Compound; Symmetry; Functional; Result; expt.
L10 HgPt; -; LAK; "a-axis length 3.092 angstrom; cell length c 3.998 angstrom"; a = 2.971, c = 3.825 Å (diffraction)
LaFe6Si6; P6/mmm; r²SCAN; "elastic constant C11 219 GPa; elastic constant C12 107 GPa; elastic constant C13 54.7 GPa; elastic constant C33 388 GPa; elastic constant C44 78.0 GPa"; -